First-principles data

## Hg2PoS (R3m)
r2SCAN+rVV10 results
cell volume per atom: 31.4 Å3/atom

## ZnTe (P6422)
Stillinger-Weber (force field) results
remark: doubtful: it relaxed to a cell whose proportions differ from the given one's by over 8%
cell volume per atom: 26.8 Å3/atom
experiment: ZnTe (F-43m): volume = 28.22 Å³/atom (diffraction)

## Sc3S (Cmcm)
r²SCAN results
root-mean-square displacement of scandium atoms along a at 298 K: 0.086 Å
rms vibrational amplitude of Sc in the b direction at 298 K: 0.082 Å
square root of the c-axis mean-square displacement (MSD) of Sc at 298 K: 0.080 Å
root-mean-square displacement of sulfur atoms along a at 298 K: 0.072 Å
rms vibrational amplitude of S in the b direction at 298 K: 0.097 Å
square root of the c-axis mean-square displacement (MSD) of S at 298 K: 0.089 Å

## Np2LiF8 (C2/m)
r²SCAN results
cell volume per atom: 14.9 Å3/atom

## Pd3Ca2Ge4Si (P-4m2)
r²SCAN results
volume-normalized absorption cross section of a small nanosphere in water (400–700 nm): 19 μm²/μm³
volume-normalized absorption cross section of a small nanosphere in water (700–1350 nm): 6.6 μm²/μm³

## FeS2 (C2/m)
r²SCAN results
energy above the convex hull: 95 meV atom⁻¹
E_coh: 3.95 eV atom⁻¹
calculated density: 4.77 g/cm3
experiment: FeS2 (pyrite, Pa-3): cohesive energy = 3.92 eV per atom, density = 5 g/cm³ (specific gravity)

## Ca2Co2Ni15 (R-3m)
r2SCAN + spin-orbit coupling results
cobalt orbital moment m_orb for S ∥ c: 0.077 μB
orbital moment μ_L of Co for spins parallel to the a axis: 0.082 μB

## a-Si0.65Al0.23Ba0.12OxNy (N/(N+O) = 0.19)
r²SCAN results
remark: a learned potential made the glass
static dielectric constant: 8.128

## ordered Mg0.25Zn0.75O (Cmcm)
SevenNet-l3i5 (machine-learned potential) results
cell volume per atom: 12.9 Å3/atom

## TaTl2Cl6 (C2/m)
r2SCAN+rVV10 results
first-neighbor distance r(Ta–Cl): 2.36 Å
first-neighbor distance r(Tl–Cl): 3.27 Å

## Ti3Te3Se (C2/m), random alloy
r2SCAN+rVV10 results
E_mix: 16.5 meV atom⁻¹
interaction parameter of mixing Ω_mix: 0.154 eV per shared site
net spin magnetization: 0.15 μB/atom
calculated density: 6.12 g/cm3
(V − V_Vegard)/V_Vegard: 0.5 %

## TiCuPSe5 (P-1), antisite copper on the titanium sublattice (Cu_{Ti}), site 2i at 0.23 0.5 0.5
r2SCAN+rVV10 with HSE06 band edges results
remark: further charges may be stable
FWHM at 300 K of the luminescence from hole capture by a centre of charge -2: 0.21 eV

## ordered CdTe0.5Se0.5 (P-4m2)
r2SCAN+rVV10 results
specific heat (300 K): 0.225 J g⁻¹ K⁻¹

## ZrTiSi (P4/nmm)
r²SCAN results
cell volume per atom: 17.7 Å3/atom

## ScZr4N5 (I4/m)
isotropic Eliashberg theory in r2SCAN results
superconducting transition temperature from isotropic Eliashberg theory: 7.6 K

## a-Si0.74C0.2N0.06 (mass density 2.515 g cm⁻³)
r2SCAN+rVV10 results
remark: a learned potential made the glass
E: 158.355 GPa
average nearest-neighbor bond length: 2.131 Å
formation energy relative to the pure elements: 0.129 eV atom⁻¹
P: -2.778 GPa

## Ho3CrO6 (R-3)
HSE06 results
remark: 4f levels left out
calculated electronic band gap: 4.84 eV

## TiPd2Sb (P4/mmm)
r²SCAN results
shear modulus: 50.5 GPa
E: 137 GPa
Poisson's ratio: 0.35
calculated density: 9.53 g/cm3
bulk modulus (K): 155 GPa
elastic anisotropy index Aᵁ: 0.57

## rhombohedral AlF3(01-12) covered by SiO2(001) (P41212)
r2SCAN+rVV10 results
d_min (film–substrate): 1.67 Å
interface dipole potential step ΔV: -0.721 eV

## Sn4Zn3BaO12 (Im-3), hydrogen interstitial defect (H_{i}), in the growth that favours it most
r2SCAN with HSE06 band edges results
formation energy E_f of the defect with charge +1 for a Fermi level at the top of the valence band: -1.90 eV
formation energy E_f of the defect with charge 0 for a Fermi level at the top of the valence band: 1.04 eV

## Al4Ga2Sc3 (C2/m)
r²SCAN results
reflectivity for light of wavelength 450 nm: 51 %
reflectivity for light of wavelength 550 nm: 49 %
reflectivity for light of wavelength 633 nm: 55 %
reflectivity for light of wavelength 650 nm: 56 %

## ZnCuRhY (F-43m)
GGA-PBEsol results
lowest optical-branch frequency at the BZ center (negative for an imaginary mode): 96.56 1/cm

## Al4La (I4/mmm)
r²SCAN results
λ_dip (reflectance): 520 nm
reflectance at the local minimum of the reflection spectrum: 57 %

## Al2FeCr3 (P4mm)
r²SCAN results
N(E_F): 0.40 per eV per atom